Simulation summary

We ran r2SCAN meta-GGA on PtAl alloyed with Co at 2 of 12 Pt positions and found that its relative volume change upon formation from the pure elements is -6.52 %, its formation energy (E_form) is -0.983 eV/atom and its energy above competing phases is 0.032 eV/atom.
When YAu2ZnGa2 (P-3m1, No. 164) is calculated with r2SCAN meta-GGA, the energy above the convex hull is 56 meV/atom, the E_coh per atom is 3.55 eV/atom, the electronic density of states at the Fermi level N(EF) is 0.43 per eV per atom, the band value of the electronic specific heat coefficient is 6.06 mJ/(mol K²), the D_calc is 10.21 g/cm3 and the formation energy with SOC is -0.550 eV/atom.
When SrCa3Co2Ag2N2 (Fmmm) is calculated with PBEsol+DMFT, the Sommerfeld coefficient is 19.50 mJ/(mol K²).
When Tl2Te3 (C2/c, No. 15) is calculated with r2SCAN+rVV10, the phonon entropy Sph(50 K) is 91.5 J/(mol K), the phonon entropy Sph(100 K) is 164.5 J/(mol K), the phonon entropy Sph(200 K) is 246.5 J/(mol K), the phonon entropy Sph(298 K) is 295.5 J/(mol K), the phonon entropy Sph(600 K) is 382.5 J/(mol K) and the phonon entropy Sph(1000 K) is 446.0 J/(mol K).
We ran r2SCAN, quasi-harmonic to first order, at constant pressure, with the electrons' part, if any on GdRhTe (F-43m, No. 216) and found that its CP (r²SCAN, T = 300 K) is 74.4 J/(mol K).
When Sc5PdPt2 (Pbam) is calculated with r2SCAN meta-GGA, the energy above the convex hull is 79 meV/atom, the E_coh per atom is 5.38 eV/atom, the electronic density of states at the Fermi level N(EF) is 0.66 per eV per atom, the band value of the electronic specific heat coefficient is 12.48 mJ/(mol K²), the D_calc is 7.62 g/cm3 and the formation energy with SOC is -0.930 eV/atom.
When Ca2Cu3In5 (Cmc2_1, No. 36) is calculated with r2SCAN meta-GGA, the energy above the convex hull is 60 meV/atom, the E_coh per atom is 3.09 eV/atom, the electronic density of states at the Fermi level N(EF) is 0.38 per eV per atom, the band value of the electronic specific heat coefficient is 8.9 mJ/(mol K²) and the D_calc is 6.62 g/cm3.
We ran PBEsol+DMFT on Ti2Pt3Zn2 (R-3m, No. 166) and found that its Sommerfeld coefficient is 10.115 mJ/(mol K²).
We ran r2SCAN+rVV10 on BaPdPtBi2 (P2_1/m, No. 11) and found that its energy above the convex hull is 0.0 meV/atom, its E_coh per atom is 4.29 eV/atom, its electronic density of states at the Fermi level N(EF) is 0.51 per eV per atom, its band value of the electronic specific heat coefficient is 6.00 mJ/(mol K²), its D_calc is 10.94 g/cm3 and its formation energy with SOC is -0.651 eV/atom.
We ran r2SCAN meta-GGA on YbMn2 (Ama2, No. 40) and found that its E_coh per atom is 2.86 eV/atom, its electronic density of states at the Fermi level N(EF) is 1.07 per eV per atom, its band value of the electronic specific heat coefficient is 7.59 mJ/(mol K²), its D_calc is 7.77 g/cm3 and its formation energy with SOC is -0.047 eV/atom.
We ran r2SCAN meta-GGA on BeO (P63/m) and found that its lowest optical phonon frequency at Γ (imaginary shown as negative) is 244.8 cm⁻¹, its coefficient of linear expansion at 300 K averaged over the three principal axes is 3.926 10⁻⁶/K, its average Grüneisen parameter at 300 K is 0.766, its heat capacity at 300 K under constant pressure is 26.76 J/(mol K) and its S(298.15 K) is 16.536 J/(mol K). In experiments on BeO (P63mc), the linear thermal expansion coefficient is 6.8 10⁻⁶/K (298 to 573 K, ceramic of 2.80 g/cm3), the Grüneisen parameter is 1.19 (298 K) and the standard entropy is 14 J/(mol K) (298.15 K, evaluated compilation). In experiments on BeO (alpha, P63mc), the heat capacity is 25.56 J/(mol K) (298.15 K).
When Ta12Cr (R-3m) is calculated with PBEsol+DMFT, the Sommerfeld coefficient is 23.09 mJ/(mol K²).
We ran r2SCAN+rVV10 on amorphous Ge28Se22Si20Te30 (remark: a learned potential made the glass) and found that its S_vib at T = 300 K is 4.69 k_B per atom and its ZPVE is 30.8 meV/atom.
We ran r2SCAN meta-GGA on CaLa2Y (R-3m) and found that its energy above the convex hull is 40 meV/atom, its E_coh per atom is 3.48 eV/atom, its electronic density of states at the Fermi level N(EF) is 1.03 per eV per atom, its band value of the electronic specific heat coefficient is 9.76 mJ/(mol K²) and its D_calc is 4.45 g/cm3.
We ran r2SCAN meta-GGA on Ta4Zn5 (I4/mmm) and found that its energy above the convex hull is 91 meV/atom, its E_coh per atom is 4.42 eV/atom, its electronic density of states at the Fermi level N(EF) is 0.43 per eV per atom, its band value of the electronic specific heat coefficient is 9.09 mJ/(mol K²), its D_calc is 12.16 g/cm3 and its formation energy with SOC is -0.063 eV/atom.
When TbNi2P2 (I4/mmm, No. 139) is calculated with PBEsol+DMFT, the Sommerfeld coefficient is 3.770 mJ/(mol K²).
When YPd4Sn3 (Pm, No. 6) is calculated with r2SCAN meta-GGA, the energy above the convex hull is 66 meV/atom, the E_coh per atom is 4.45 eV/atom, the electronic density of states at the Fermi level N(EF) is 0.37 per eV per atom, the band value of the electronic specific heat coefficient is 7.04 mJ/(mol K²), the D_calc is 9.32 g/cm3 and the formation energy with SOC is -0.653 eV/atom.
When Y2ZnGa (P4/mmm, No. 123) is calculated with r2SCAN meta-GGA, the energy above the convex hull is 39 meV/atom, the E_coh per atom is 3.68 eV/atom, the electronic density of states at the Fermi level N(EF) is 0.68 per eV per atom, the band value of the electronic specific heat coefficient is 6.40 mJ/(mol K²) and the D_calc is 5.74 g/cm3.
We ran r2SCAN meta-GGA on CsKNi(CN)4 (C2/c) and found that its Cv (T = 50 K) is 78 J/(mol K), its Cv (T = 100 K) is 126 J/(mol K), its Cv (T = 200 K) is 182 J/(mol K), its Cv (T = 298 K) is 208 J/(mol K), its Cv (T = 600 K) is 236 J/(mol K) and its Cv (T = 1000 K) is 253 J/(mol K).
When Co2NiPt2Cu (I4/mmm, No. 139) is calculated with PBEsol+DMFT, the Sommerfeld coefficient is 127.02 mJ/(mol K²).
When the (1 1 0) surface of CoPtCu (P4mm, No. 99) (3.8 Å film) is calculated with PBEsol+DMFT, the Sommerfeld coefficient is 62.07 mJ/(mol K²).
When 2H-NbSe2 (P6_3/mmc, No. 194) is calculated with PBEsol+DMFT, the Sommerfeld coefficient is 8.442 mJ/(mol K²). As measured, it has a Sommerfeld coefficient of 19.08 mJ/(mol K²) (from 0.6 to 10 K, by relaxation calorimetry, on a single crystal).
We ran r2SCAN meta-GGA on Ba5Pt2O9 (P321, No. 150) and found that its Cv (T = 50 K) is 94 J/(mol K), its Cv (T = 100 K) is 181 J/(mol K), its Cv (T = 200 K) is 288 J/(mol K), its Cv (T = 298 K) is 336 J/(mol K), its Cv (T = 600 K) is 381 J/(mol K) and its Cv (T = 1000 K) is 392 J/(mol K).
We ran PBEsol+DMFT on Zr3Co2PdAl3 (P-62m, No. 189) and found that its Sommerfeld coefficient is 12.519 mJ/(mol K²).